Simulation summary

Task: estimate the r2SCAN+rVV10 result for CsTe4Yb (P4/nbm).
Answer: formation energy relative to the convex hull 0.0 meV/atom, atomization energy per atom 3.22 eV atom⁻¹, total DOS at the Fermi energy 0.58 per eV per atom, unenhanced Sommerfeld coefficient γ 8.22 mJ/(mol K²), crystal density 6.17 g/cc and heat of formation with spin-orbit effects included -1.047 eV atom⁻¹

Task: estimate the PBEsol+DMFT result for Al4Mo (I4/m).
Answer: Sommerfeld coefficient γ 7.980 mJ/(mol K²)

Task: estimate the PBEsol+DMFT result for Co4Fe (R-3m).
Answer: Sommerfeld coefficient γ 55.65 mJ/(mol K²)

Q: What does r2SCAN+U give for F5OV2 (P1)?
A: The constant-volume heat capacity at 50 K is 21.6 J/(mol K), the constant-volume heat capacity at 100 K is 67.2 J/(mol K), the constant-volume heat capacity at 200 K is 130.4 J/(mol K), the constant-volume heat capacity at 298 K is 160.0 J/(mol K), the constant-volume heat capacity at 600 K is 187.2 J/(mol K) and the constant-volume heat capacity at 1000 K is 195.2 J/(mol K).

Task: estimate the r2SCAN+rVV10 result for amorphous Te0.72Ge0.2Se0.08 (remark: a learned potential made the glass).
Answer: vibrational entropy at 300 K 5.81 k_B per atom and zero-point vibrational energy (ZPVE) 19.6 meV/atom

Q: What does r2SCAN meta-GGA give for IrLa5Sn2 (Pbam)?
A: The formation energy relative to the convex hull is 0.0 meV/atom, the atomization energy per atom is 5.01 eV atom⁻¹, the total DOS at the Fermi energy is 0.88 per eV per atom, the unenhanced Sommerfeld coefficient γ is 16.64 mJ/(mol K²), the crystal density is 7.22 g/cc and the heat of formation with spin-orbit effects included is -0.847 eV atom⁻¹.

Q: What does r2SCAN meta-GGA give for Ag2Sc3Zn4 (C2/m)?
A: The formation energy relative to the convex hull is 47 meV/atom, the atomization energy per atom is 2.96 eV atom⁻¹, the total DOS at the Fermi energy is 0.54 per eV per atom, the unenhanced Sommerfeld coefficient γ is 11.52 mJ/(mol K²) and the crystal density is 6.35 g/cc.

Q: What does r2SCAN meta-GGA give for Ir3Si (I4/mcm)?
A: The isobaric heat capacity at 300 K is 95.2 J/(mol K), the specific heat c at T = 300 K is 0.157 J/g·K and the electronic heat capacity is 1.6 J/(mol K).

Task: estimate the r2SCAN meta-GGA result for Cu3LaO12Ru4 (Im-3).
Answer: constant-volume heat capacity at 50 K 44 J/(mol K), constant-volume heat capacity at 100 K 152 J/(mol K), constant-volume heat capacity at 200 K 310 J/(mol K), constant-volume heat capacity at 298 K 390 J/(mol K), constant-volume heat capacity at 600 K 466 J/(mol K) and constant-volume heat capacity at 1000 K 486 J/(mol K)

Task: estimate the PET-OMat, harmonic, at constant volume, on a structure that the potential relaxed and DFT didn't result for CaMoNiO6 (P-1).
Answer: harmonic phonon heat capacity at 298 K calculated with a machine-learned potential 172.8 J/(mol K)

Q: What does r2SCAN meta-GGA give for CuIr3La2P4 (P-4m2)?
A: The formation energy relative to the convex hull is 35 meV/atom, the atomization energy per atom is 5.73 eV atom⁻¹, the total DOS at the Fermi energy is 0.47 per eV per atom, the unenhanced Sommerfeld coefficient γ is 11.0 mJ/(mol K²), the crystal density is 10.13 g/cc and the heat of formation with spin-orbit effects included is -1.054 eV atom⁻¹.

Experiment gives Ga4Mn (Im-3m) a Sommerfeld coefficient of 9.15 mJ/(mol K²) (at low temperatures, by relaxation calorimetry, on several crystals glued together).
Task: estimate the PBEsol+DMFT result for Ga4Mn (Im-3m) (shear strain of +4.5% between the [110] and [001] directions) (remark: not the ground state).
Answer: Sommerfeld coefficient γ 18.600 mJ/(mol K²)

Q: What does r2SCAN meta-GGA give for P2ScZr (P4/mmm)?
A: The formation energy relative to the convex hull is 7 meV/atom, the atomization energy per atom is 5.75 eV atom⁻¹, the total DOS at the Fermi energy is 0.33 per eV per atom, the unenhanced Sommerfeld coefficient γ is 3.16 mJ/(mol K²) and the crystal density is 4.43 g/cc.

Q: What does r2SCAN meta-GGA give for Cr2FeIr (Pmmm)?
A: The formation energy relative to the convex hull is 125 meV/atom, the atomization energy per atom is 4.70 eV atom⁻¹, the total DOS at the Fermi energy is 0.97 per eV per atom, the unenhanced Sommerfeld coefficient γ is 9.12 mJ/(mol K²), the crystal density is 10.89 g/cc and the heat of formation with spin-orbit effects included is -0.013 eV atom⁻¹.

Task: estimate the r2SCAN, quasi-harmonic to first order, at constant pressure, with the electrons' part, if any result for orthorhombic perovskite O3PrRu.
Answer: constant-pressure heat capacity Cp at 300 K computed with the r2SCAN functional 102.5 J/(mol K)

Q: What does PBEsol+DMFT give for Ti2N (R-3m) (on the lattice of Hf2N)?
A: The Sommerfeld coefficient γ is 8.904 mJ/(mol K²).

Q: What does r2SCAN+U give for MnNa5O4 (Pmn2_1)?
A: The entropy of lattice vibrations at 50 K is 13 J/(mol K), the entropy of lattice vibrations at 100 K is 58 J/(mol K), the entropy of lattice vibrations at 200 K is 157 J/(mol K), the entropy of lattice vibrations at 298 K is 236 J/(mol K), the entropy of lattice vibrations at 600 K is 395 J/(mol K) and the entropy of lattice vibrations at 1000 K is 519 J/(mol K).

Task: estimate the r2SCAN+rVV10 result for Bi2Pd4Sb2Sr3 (P-3m1).
Answer: formation energy relative to the convex hull 73 meV/atom, atomization energy per atom 3.88 eV atom⁻¹, total DOS at the Fermi energy 0.29 per eV per atom, unenhanced Sommerfeld coefficient γ 7.5 mJ/(mol K²), crystal density 8.07 g/cc and heat of formation with spin-orbit effects included -0.752 eV atom⁻¹

Task: estimate the PBEsol+DMFT result for CoRh3 (Pm-3m) (-1.5% uniaxial deformation along [110]).
Answer: Sommerfeld coefficient γ 25.188 mJ/(mol K²)

Q: What does r2SCAN+rVV10 give for AgAlCd2Se4 (I-42m)?
A: The constant-volume heat capacity at 50 K is 82.4 J/(mol K), the constant-volume heat capacity at 100 K is 137.6 J/(mol K), the constant-volume heat capacity at 200 K is 176.8 J/(mol K), the constant-volume heat capacity at 298 K is 188.0 J/(mol K), the constant-volume heat capacity at 600 K is 196.8 J/(mol K) and the constant-volume heat capacity at 1000 K is 198.4 J/(mol K).

Q: What does r2SCAN meta-GGA give for AgBiSCl2 (Cmcm)?
A: The constant-volume heat capacity at 50 K is 55.5 J/(mol K), the constant-volume heat capacity at 100 K is 90.0 J/(mol K), the constant-volume heat capacity at 200 K is 112.5 J/(mol K), the constant-volume heat capacity at 298 K is 119.0 J/(mol K), the constant-volume heat capacity at 600 K is 123.0 J/(mol K) and the constant-volume heat capacity at 1000 K is 124.0 J/(mol K).

Q: What does r2SCAN meta-GGA give for Co2Sc8Sn (C2/m)?
A: The formation energy relative to the convex hull is 85 meV/atom, the atomization energy per atom is 4.30 eV atom⁻¹, the total DOS at the Fermi energy is 0.73 per eV per atom, the unenhanced Sommerfeld coefficient γ is 18.9 mJ/(mol K²), the crystal density is 4.19 g/cc and the heat of formation with spin-orbit effects included is -0.213 eV atom⁻¹.

Q: What does PBEsol+DMFT give for Au2BCoMg (P4/mmm)?
A: The Sommerfeld coefficient γ is 23.480 mJ/(mol K²).

Q: What does r2SCAN meta-GGA give for MgPd2Zn10 (Fmmm)?
A: The formation energy relative to the convex hull is 102 meV/atom, the atomization energy per atom is 2.08 eV atom⁻¹, the total DOS at the Fermi energy is 0.27 per eV per atom, the unenhanced Sommerfeld coefficient γ is 8.3 mJ/(mol K²) and the crystal density is 7.45 g/cc.